First-principles data

We ran RPBE on the (001) surface of SrAg2Hg (space group Cmcm) (3.8 Å film) and found that its vacuum work function is 3.5 eV.
When the (100) surface of orthorhombic PtSi (space group Pnma) (5.6 Å film) is calculated with GGA-PBEsol, the vacuum work function is 5.1 eV. In the lab, PtSi (Pnma) shows a work function of 5.4 eV (300 K).
When a (101) slab of cupric oxide (space group P42/mmc, tetragonal) (5.1 Å thick) is calculated with LDA, the vacuum work function is 6.1 eV. Experiment gives CuO (C2/c) a work function of 5.34 eV (photoelectric threshold of semiconductor, surface possibly not fully clean).
When a (001) slab of simple cubic germanium (space group Pm-3m, cubic) (13.5 Å thick) is calculated with r²SCAN, the vacuum work function is 4.5 eV. As measured, Ge (Fd-3m) has a work function of 4.77 eV ((001) face).
When a 2D sheet of CdI2-type iron(II) bromide (layer number N = 1) is calculated with r2SCAN+rVV10, the vacuum work function is 5.2 eV.
When a (111) slab of B2 PtSc is calculated with r²SCAN, the vacuum work function is 3.5 eV.
We ran GGA-PBE on a (001) slab of Ni4Fe3 (space group C2/m, monoclinic) (11.6 Å thick) and found that its vacuum work function is 4.6 eV.
When a (110) slab of B2 AlIr is calculated with r2SCAN+rVV10, the vacuum work function is 5.2 eV.
When the (010) surface of TiNbB2 (space group Amm2) (9.9 Å film) is calculated with LDA, the vacuum work function is 3.7 eV.
We ran GGA-PBE on a (010) slab of MnP-type palladium monosilicide (3.4 Å thick) and found that its vacuum work function is 4.5 eV.
When a 2D sheet of SnNbS4 (space group C2/m, monoclinic) (layer number N = 1) is calculated with optB88-vdW, the vacuum work function is 6.1 eV.
We ran r2SCAN+rVV10 on the (120) surface of Yb3GeO (space group Pnma) and found that its vacuum work function is 2.9 eV.
When the (100) surface of ScAuGe (space group P4/nmm) (4.8 Å film) is calculated with GGA-PBEsol, the vacuum work function is 3.8 eV.
When a 2D sheet of YLaTe6 (space group Amm2, orthorhombic) (2 ML) is calculated with LDA, the vacuum work function is 5.2 eV.
When the (101) surface of Zr2Fe (space group I4/mcm) (no spin) is calculated with GGA-PBE, the vacuum work function is 3.7 eV.
We ran GGA-PBE on a (110) slab of CsCl-type lanthanum monotelluride and found that its vacuum work function is 2.7 eV.